Computed values

Within r2SCAN, Lu (P63/mmc) is found to have a volume per atom of 29.4 A^3/atom. In the lab, it shows a volume of 29.69 Å³/atom (diffraction).